| Crystal | Symmetry | System | measured | Theory | Result |
|---|---|---|---|---|---|
| K3AgW2O8 | C2/c, no. 15 | element: O | - | r2SCAN meta-GGA | avg. screening shift (O 1s) 1.70 eV |
| Ga2SnSiS6 | P1, no. 1 | - | - | r2SCAN meta-GGA | high-frequency dielectric constant ε_∞ 5.83 |
| GaSi6SCl | P3m1 | temperature: 300, bands: hse06, carriers: electrons, doping: 19 | - | strained cells' levels (r²SCAN, without spin-orbit coupling) | deformation potential Ξ of the conduction band 3.4 eV |
| diplatinum silicide | Fm-3m, no. 225 | - | Pt2Si (I4/mmm): formation enthalpy -190 kJ/mol (298.15 K, calorimetry) | DFT (PBE) | enthalpy of formation -0.7 eV atom⁻¹ |
| scotlandite (lead sulfite) | - | neutral lithium at an interstitial site (Li_i), 40-atom cell | - | DFT-LDA | calculated largest gap near E_F 3.118 eV; calculated electronic gap between occupied and empty levels 0.000 eV |
| WMoB2 | I4_1md, no. 109 | - | - | DFT (PBE) | atomic volume 10 Å³ per atom |
| Ba2Sr(PO4)2 | R-3m, no. 166 | - | - | HSE06 hybrid DFT | calculated direct gap E_g^dir 7.28 eV |
| SrCd2Ge2 | I4/mmm, no. 139 | - | - | PBEsol with the coupling to phonons | Sommerfeld constant γ 10.13 mJ/(mol K²) |
| CoMnF4 | Cmmm | transition: Curie | - | r²SCAN+U fit to orders, Monte Carlo | Curie temperature from exchange parameters fitted to energies of magnetic configurations 66 K |
| CaPbSe2 | P4/mmm, no. 123 | - | - | PET-OMAD-S (machine-learned potential) | atomic volume 27 Å³ per atom |
| zinc-blende GaAs | F-43m | -3% biaxial strain in the (001) plane | unstrained GaAs (F-43m): volume 22.59 Å³/atom (diffraction) | DFT (PBE) | atomic volume 23 Å³ per atom |
| Sr3Pd2 | P4/mbm, no. 127 | - | - | r2SCAN meta-GGA | mass per unit volume 5.25 g cm⁻³; E_hull (compound itself excluded from the hull) 41 meV per atom; cohesive energy of the solid 3.21 eV atom⁻¹; DOS at E_F 0.21 per eV per atom |